Simulation summary

| compound | symmetry | case | observed | method | remark | result |
|---|---|---|---|---|---|---|
| GeLa₆P₂Te₃ | C2/m, no. 12 | - | - | r²SCAN+rVV10 | - | shear elastic modulus 37.1 GPa; tensile modulus 93.6 GPa; Poisson ratio 0.26; density 6.00 g/cm3; bulk modulus of elasticity 65.5 GPa; universal anisotropy 1.5 |
| chalcopyrite CuGaS2 | I-42d | - | volume = 18.72 Å³/atom (diffraction) | DFT-PBEsol | - | cell volume per atom 18.3 Å³ per atom |
| hydrogen bromide phase III | - | - | - | r²SCAN+rVV10 | - | magnitude of C_Q(Br) 442 MHz; highest zero-field quadrupole resonance frequency of the Br nuclei 223 MHz |
| Fd-3m HfW2(100) on P42/nmc HfO2(100) | - | - | - | r²SCAN+rVV10 | - | closest atomic contact across the interface 2.01 Å; interface dipole 1.20 eV |
| Al₁₂K₃N₁₀O₄ | I4̄2m, no. 121 | - | - | r²SCAN+rVV10 | - | density 2.57 g/cm3; formation energy ΔE_cp relative to the most competing phases 99 meV atom⁻¹; crystal binding energy relative to isolated atoms 5.54 eV atom⁻¹; density of states at the Fermi level 0.09 per eV per atom |
| Mo₃Se₈W | P6̄m2, no. 187 | p-type carriers | - | r²SCAN with spin–orbit coupling | The undoped crystal's own electrons and holes change the coefficient by 10 μV/K or more up to 10¹⁸ per cm³ at 900 K, and the second set's often at heavier doping and lower temperature too. Those values hang on the gap, and on giving electrons and holes the same relaxation time. r2SCAN usually makes a gap too narrow | Seebeck coefficient α for a doping density of 1e+18/cm³ at 900 K 375 μV/K; Seebeck coefficient α for a doping density of 1e+19/cm³ at 900 K 442 μV/K; Seebeck coefficient α for a doping density of 1e+20/cm³ at 900 K 253 μV/K; Seebeck coefficient α for a doping density of 1e+21/cm³ at 900 K 108 μV/K |
| Hf₂Rh₃Sc₂ | R3̄m, no. 166 | - | - | DFT-r2SCAN | - | optical reflectivity R at 450 nm 35 %; optical reflectivity R at 550 nm 50 %; optical reflectivity R at 633 nm 50 %; optical reflectivity R at 650 nm 50 % |
| C₂RuSc₂ | P4/mbm, no. 127 | - | - | DFT-r2SCAN | - | principal EFG component V_zz at the Sc site -1.40 ×10²¹ V/m²; η_Q(Sc) 0.26; magnitude of C_Q(Sc) 7.45 MHz; highest zero-field quadrupole resonance frequency of the Sc nuclei 1.59 MHz; principal EFG component V_zz at the C site -1.57 ×10²¹ V/m²; η_Q(C) 0.81 |
| In₃Y₂Zn | P6₃/mmc, no. 194 | - | - | DFT-r2SCAN | - | unscreened Drude plasma energy 3.57 eV; minimum Drude plasma frequency over polarization directions 3.45 eV; lowest bulk plasmon energy 12.53 eV; solar-weighted absorptance of an optically thick sample 45 %; fraction of daylight transmitted by a 10-nm-thick film 19 %; hyperbolic window width 0.00 eV |
| Ca2Ir2O7 | I41/amd | N substituting for O (next to 2 Ir), 1 in 28 | - | DFT-PBEsol | - | density of states N(E) averaged over approximately E_F ± 0.4 eV 0.598 states/eV per atom |
| GdLu₇O₁₂ | I2₁2₁2₁, no. 24 | at 300 K | - | DFT-r2SCAN | - | median mean free path of heat-carrying phonons 140 nm; median v_g of heat-carrying phonons 2.6 km/s; median relaxation time τ of the heat carriers 50 ps |
| Ba6Ge2I3Cl | C2/m | - | - | r²SCAN+rVV10 | - | shortest Ba–Ge distance 3.05 Å; shortest Ba–Cl distance 3.32 Å; shortest Ba–I distance 3.63 Å |
| InPd₂Ti₂ | P4₂/mnm, no. 136 | - | - | DFT-r2SCAN | - | 3d orbital population per Ti atom (occupied states) 2.8; occupied Ti 3d band center relative to the Fermi level -1.88 eV; 4d orbital population per Pd atom (occupied states) 9.2; occupied Pd 4d band center relative to the Fermi level -3.96 eV; 5s orbital population per In atom (occupied states) 1.2; occupied In 5s band center relative to the Fermi level -6.04 eV |
| GeLaORh | P4/nmm, no. 129 | - | - | DFT-r2SCAN | - | optical reflectivity R at 450 nm 39 %; optical reflectivity R at 550 nm 50 %; optical reflectivity R at 633 nm 46 %; optical reflectivity R at 650 nm 46 % |
| Mg₂Na₃S₆U | C2/m, no. 12 | - | - | DFT-r2SCAN | - | B_0 51 GPa |
| AlMg₂Ni₃ | R3̄m, no. 166 | - | - | DFT-r2SCAN | - | phonon energy at which the cumulative resistivity at 77 K reaches 50% of its total 20 meV |
| Fm-3m CaTe(100) on F-43m SiC(110) | - | - | - | r²SCAN+rVV10 with HSE06 band edges | - | ΔE_v (CaTe relative to SiC) 0.631 eV; ΔE_c (CaTe relative to SiC) 0.431 eV |
| Ir₂Zn₃Zr₃ | P6̄2m, no. 189 | - | - | DFT-r2SCAN | - | Zr-4d N(E_F) per eV per Zr atom 0.81; Ir-5d N(E_F) per eV per Ir atom 0.32; Zn-3d N(E_F) per eV per Zn atom 0.009 |
| PtTi₂V | P4₂/mmc, no. 131 | - | - | DFT-r2SCAN | - | shear elastic modulus 85.7 GPa; tensile modulus 219 GPa; Poisson ratio 0.28; density 9.40 g/cm3; bulk modulus of elasticity 163 GPa; universal anisotropy 0.13 |
| MgHfZr4N6 | C2/m | (20-1) surface, slab: large | - | RPBE | - | RPBE ΔE_ads(*H) -0.20 eV; E_ads of OH (RPBE) -1.51 eV; relative adsorption energy E_ad(H) − E_ad(OH) at the RPBE level 1.31 eV |
| Ni₂PdZr | P4/mmm, no. 123 | - | - | DFT-r2SCAN | - | shortest Ni–Pd distance 2.69 Å; shortest Zr–Ni distance 2.69 Å |
| HfNb₂ | I4/mmm, no. 139 | - | - | DFT-r2SCAN | - | density of states at the Fermi level with spin-orbit coupling 1.32 per eV per atom; E_coh (SOC) 6.21 eV atom⁻¹ |
| Al₅Hf₂Zn | Pbam, no. 55 | - | - | DFT-r2SCAN | - | plasma frequency 5.25 eV; r.m.s. Fermi speed 7.69 ×10⁵ m/s; figure of merit ρ_0λ 15.1 ×10⁻¹⁶ Ω m²; ω_p,min 5.17 eV; highest plasma frequency ω_p in any direction 5.38 eV; electrical resistivity times electron mean free path (ρ·λ) for transport along the best axis 14.9 ×10⁻¹⁶ Ω m² |
| Al₅CoNb | P4/mmm, no. 123 | - | - | DFT-r2SCAN | - | mean Bader basin volume V_Bader of Nb 19.3 Å³; mean Bader basin volume V_Bader of Co 29.2 Å³; mean Bader basin volume V_Bader of Al 11.6 Å³ |
| Hf0.486Zr0.514S2 | P-3m1 | random alloy | - | r²SCAN+rVV10 | - | cell volume per atom 22.6 Å³ per atom |
| CoMg₂O₈Ta₂ | C2/c, no. 15 | - | - | r²SCAN+U | - | C11 241 GPa; C12 108 GPa; C13 101 GPa; C22 257 GPa; C23 114 GPa; C33 288 GPa |
| Zr3TiCo8 | R3m | - | - | DFT-r2SCAN | - | net magnetization 0.67 Bohr magnetons per atom |
| interface between VSn₂ and β-Ga₂O₃(100) | - | - | - | r²SCAN with HSE06 band edges | this method failed its lab check | Schottky barrier height for electrons 1.15 eV; Schottky barrier height for holes 3.04 eV |
| Ca₃Co₂O₆ | R3̄c, no. 167 | - | ordered moment = 5.25 μB (trigonal, single crystal, for Co, magnetometry) | DFT-HSE06 | - | largest local spin magnetic moment μ_spin 3.030 μB |
| GaSb/Ga₀.₀₆₂₅In₀.₉₃₇₅As interface, strained to GaSb (001) | - | - | - | HSE06 with spin–orbit coupling | - | ΔE_c (Ga0.0625In0.9375As relative to GaSb) -0.892 eV; ΔE_v (GaSb relative to Ga0.0625In0.9375As) 0.544 eV; computed band gap of GaSb 0.589 eV; computed band gap of Ga0.0625In0.9375As 0.241 eV |
| Fe₂Rh₃Si | Cmmm, no. 65 | - | - | DFT-r2SCAN | - | density 9.48 g/cm3 |
| C15H10CdO6 | P2/c | O vacancy, site 2e at 0 0.51 0.25, in equilibrium with the phases into which the crystal would decompose | - | r²SCAN+rVV10 with HSE06 band edges | further charges may be stable | charge-state +2 formation energy (E_F at the VB maximum) -1.38 eV; charge-state 0 formation energy (E_F at the VB maximum) 1.25 eV |